DFT results

crystalline scandium/amorphous zirconia, with 2 interfacial O atoms per nm² was studied in r²SCAN with HSE06 band edges (remark: a learned potential made the glass; doubtful), where its hole barrier equals 4.365 eV.
Within DFT (r2SCAN), P$_3$Tc in Pnma, #62 is found to have a mean Bader basin volume (Tc) of 14.6 Å³ and a mean Bader basin volume (P) of 15.7 Å³.
Within r²SCAN with spin–orbit coupling, CaO$_2$Tl$_2$ in R$\bar{3}$m, #166 is found to have a valence spin splitting of 0.00 meV, a valence spin splitting coefficient α of 0.00 eV Å, a conduction spin splitting of 0.00 meV and a conduction spin splitting coefficient α of 0.00 eV Å.
Within DFT (r2SCAN), Nb2S3 in C2/m is found to have an elastic constant (C44) of 71.1 GPa, an elastic constant (C55) of 68.7 GPa, an elastic constant (C66) of 67.6 GPa, an elastic constant (C25) of -23.2 GPa and an elastic constant (C35) of -27.5 GPa.
Within DFT (r2SCAN), CuNi$_3$ in Pmmm, #47 is found to have a permittivity at 633 nm (ε1) of -13 and a permittivity at 633 nm (ε2) of 17.
ZnGeO3 in Pnma was studied in evGW@r²SCAN, where its calculated widest gap near the Fermi level equals 4.766 eV and its calculated gap between filled and empty levels equals 4.766 eV.
Within MACE-MPA-0+D3(BJ) (machine-learned potential), Na$_2$O$_4$RbSb in I$\bar{4}$2m, #121 is found to have an elastic constant C44 of 19.52 GPa, a Poisson's ratio (Hill average) of 0.307, a longitudinal speed of sound in a polycrystal of 4.255 km/s, a transverse speed of sound in a polycrystal of 2.247 km/s and an elastic Debye temperature of 290.4 K.
KCd4P3 in R-3m was studied in DFT (r2SCAN), where its shear modulus equals 25.3 GPa, its Young's modulus equals 63.8 GPa, its Poisson ratio equals 0.26, its density equals 4.92 g/cm³, its hydrostatic bulk modulus equals 42.0 GPa and its universal anisotropy index equals 0.39.
L10 NiPt was studied in DFT (r2SCAN), where its nearest neighbours (Ni–Pt) equals 2.62 Å.
Mn2VGe in Fm-3m was studied in DFT (r2SCAN), where its bulk modulus equals 109 GPa.
Ag$_2$CdS$_4$Si in I$\bar{4}$2m, #121 was studied in DFT-PBEsol, where its lowest optical phonon at the zone centre (negative if imaginary) equals 36.95 cm⁻¹.
BaCsO$_4$P in P2$_1$/m, #11 was studied in r²SCAN with spin–orbit coupling, where its valence spin splitting equals 0.00 meV, its valence spin splitting coefficient α equals 0.00 eV Å, its conduction spin splitting equals 0.00 meV and its conduction spin splitting coefficient α equals 0.00 eV Å.
1T-tin(IV) selenide in P$\bar{3}$m1, #164 (temperature: 300) was studied in Boltzmann equation in r²SCAN+rVV10, where its mean lattice thermal conductivity in r2SCAN with dispersion forces at 300 K equals 6.97 W/(m K), its lattice thermal conductivity in its worst direction at 300 K by the Boltzmann equation in r2SCAN equals 1.53 W/(m K), its ratio of the best direction's lattice thermal conductivity to the worst's at 300 K by the Boltzmann equation in r2SCAN equals 6.35, its mean width of the phonons, as a share of their frequency, at 300 K by the Boltzmann equation in r2SCAN equals 1.54 % and its share of the lattice thermal conductivity that is tunnelling between modes at 300 K by the Boltzmann equation in r2SCAN equals 1.07 %. Measurements on SnSe2 (P-3m1) find a thermal conductivity of 6.9 W/(m K) (single crystal, in the basal plane, 300 K, laser flash).
Within DFT (LDA), CCuTaTi in R3m, #160 is found to have a density of states within about 0.2 eV of the Fermi level of 0.532 states/eV per atom and a mean Fermi velocity of 2.406 10⁵ m/s.
Within HSE06 with spin–orbit coupling, holes in HfMg$_2$O$_4$ in C2/m, #12 is found to have a Seebeck coefficient at 900 K (doping 1e+18 per cm³) of 779 μV/K, a Seebeck coefficient at 900 K (doping 1e+19 per cm³) of 581 μV/K, a Seebeck coefficient at 900 K (doping 1e+20 per cm³) of 387 μV/K and a Seebeck coefficient at 900 K (doping 1e+21 per cm³) of 217 μV/K.
CrPt$_6$Zr in P4/mmm, #123 was studied in DFT (r2SCAN), where its mean Bader basin volume (Zr) equals 11.2 Å³, its mean Bader basin volume (Cr) equals 9.9 Å³ and its mean Bader basin volume (Pt) equals 17.3 Å³.